Simulation summary

PBEsol run on TiV5C4 (P4/m) finished: elastic constant C33 = 524.2 GPa, elastic constant C44 = 185.9 GPa, Poisson's ratio (Hill average) = 0.236, longitudinal speed of sound in a polycrystal = 9.263 km/s, transverse speed of sound in a polycrystal = 5.447 km/s, elastic Debye temperature = 856.4 K
r2SCAN run on orthorhombic Co2 La2 Mg1 (No. 71) finished: mean field temperature = 696 K, Curie Weiss temperature = 260 K
LDA run on monoclinic C₇H₄I₂Se (No. 11) (remark: doubtful) finished: hole mass (harmonic mean over directions) = 1.335 m_e
r2SCAN run on orthorhombic Fe11 Si1 (No. 65), at 9 GPa finished: longest distance from Fe to its first shell of neighbours = 2.447 Å, change in volume = -4.411 %
r²SCAN+rVV10 run on Ba2AgP (R-3m), at 300 K finished: frequency below which heat is carried in 100 nm grains (50%) = 38 cm-1, frequency below which heat is carried in 100 nm grains (90%) = 88 cm-1
r2SCAN run on Ti5Cu3Ru2 (P3m1) finished: volume = 14.9 Å³/atom
r2SCAN run on zircon DyVO₄ finished: mean on site force constant (Dy) = 216 N/m, mean on site force constant (V) = 822 N/m, mean on site force constant (O) = 249 N/m
LDA run on paraelectric BaAl₂O₄ finished: computed band gap = 3.85 eV; vs experimental value: BaAl2O4 (P63): optical gap 6.5 eV (roughly, at 10 K, by ultraviolet excitation spectroscopy, on a powder)
r²SCAN+U run on Cr2PaTiO8 (I-4m2) finished: mean Bader basin volume (Cr) = 9.5 Å³, mean Bader basin volume (Pa) = 14.6 Å³, mean Bader basin volume (Ti) = 7.1 Å³, mean Bader basin volume (O) = 12.9 Å³
r²SCAN with HSE06 band edges run on amorphous ZrO₂/crystalline V interface (remark: a learned potential made the glass; doubtful) finished: hole barrier = 4.202 eV
r2SCAN run on Ca2InTaO6 (P21/c) finished: electron mass (at 17° from the normal to the ab plane) = 0.70 m_e, electron mass (along b) = 0.79 m_e, electron mass (at 17° from a) = 1.1 m_e
PBEsol run on InGaSb2 (P2/m) finished: lowest optical phonon at the zone centre (negative if imaginary) = 29.99 cm⁻¹
r2SCAN run on MnAlSi (P4/nmm) (remark: doubtful) finished: energy of formation = -0.29 eV/atom
r2SCAN run on hexagonal F3 La1 (No. 194) finished: energy above hull = 19 meV/atom, cohesive energy = 6.13 eV/atom, density = 5.92 g/cm³; vs experimental value: F3 La1 (P-3c1): cohesive energy 6.13 eV per atom (heats of formation); F3 La1 (hexagonal, P-3c1): density 5.94 g/cm³
MS-PBEl run on trigonal Hf1 Mo1 Te6 V1 (No. 156) finished: density of states within about 0.2 eV of the Fermi level = 0.442 states/eV per atom, spin polarisation near the Fermi level = 32.65 %, largest spin moment on one atom = 1.614 μB
r2SCAN run on triclinic Ga3 La2 Ru2(010) surface (No. 2), terminated by La over Ga finished: work function = 1.99 eV
r2SCAN run on monoclinic Al5 Cu1 (No. 12) finished: mean distance from the Cu site to its 12 nearest neighbours = 2.768 Å
r2SCAN run on Li2Mo3S4 (P1), (001) surface finished: surface energy = 0.54 J/m2
HSE06 run on tetragonal O9 Pa3 Pu2 (No. 119) finished: computed gap of one spin = 5.24 eV
r²SCAN+rVV10 run on monoclinic Cr1 P1 S4 (No. 12), at 600 K finished: frequency below which heat is carried in 100 nm grains (50%) = 62 cm-1, frequency below which heat is carried in 100 nm grains (90%) = 185 cm-1
r2SCAN run on tetragonal Al4 Eu1 Ni1 Si2 (No. 123) finished: permittivity at 633 nm (ε1) = 9.3, permittivity at 633 nm (ε2) = 22
r²SCAN+U run on rhombohedral B2 K2 O6 U1 (No. 166) finished: electrons per atom (filled shells, K 3p) = 6.0, band centre from the valence band top (filled shells, K 3p) = -14.02 eV, electrons per atom (filled shells, U 6d) = 1.5, band centre from the valence band top (filled shells, U 6d) = -5.46 eV, electrons per atom (filled shells, U 5f) = 2.7, band centre from the valence band top (filled shells, U 5f) = -1.19 eV
r2SCAN run on orthorhombic Ba1 Ca1 Pb1 (No. 62), at 300 K finished: lattice thermal conductivity (a) = 1.5 W/(m K), lattice thermal conductivity (b) = 2.1 W/(m K), lattice thermal conductivity (c) = 1.6 W/(m K)
r²SCAN+rVV10 run on tetragonal Cd1 Cu1 Ir1 Ru1 Sc4 (No. 123) finished: shear modulus = 48 GPa, Young's modulus = 127 GPa
r2SCAN run on LaWBO6 (P21) finished: volume = 12.8 Å³/atom
r2SCAN run on Cs2HPO3 (Pnma) finished: electron mass (along a) = 1.1 m_e, electron mass (along b) = 1.9 m_e, electron mass (along c) = 3.7 m_e
r2SCAN run on tetragonal Au1 Cu1 Ga4 (No. 123) finished: resistivity times mean free path along worst axis = 12.4 ×10⁻¹⁶ Ω m²
rVV10 run on CeNI (P4/nmm) finished: volume = 25.1 Å³/atom
HSE06 run on rhombohedral ordered Ga₀.₂₅Al₀.₇₅N (No. 166), -2% biaxial strain in the (0001) plane finished: computed smallest direct gap = 5.622 eV; vs experimental value: Ga0.25Al0.75N (alloy, wurtzite, P63mc): band gap 5.25 eV (film, 300 K, deep-UV photoluminescence)
PBEsol run on cubic Ca3 O4 Zn1 (No. 221) (remark: doubtful) finished: hole mass (harmonic mean over directions) = 1.056 m_e
vdW-DF3-opt2 run on Sb2Te2S (R-3m) finished: energy of formation = -0.19 eV/atom
HSE06 run on tetragonal Ba1 O3 Zr1 (No. 140), Co_Zr, 1 in 6 (remark: doubtful: the moment doesn't fit the electron count, so bands are partly filled on this k-mesh) finished: computed widest gap near the Fermi level = 0.694 eV, computed gap between filled and empty levels = 0.000 eV, net spin moment of the cell = 2 μB, largest spin moment on one atom = 1.957 μB; vs experimental value: undoped Ba1 O3 Zr1 (cubic perovskite, Pm-3m): band gap 5.3 eV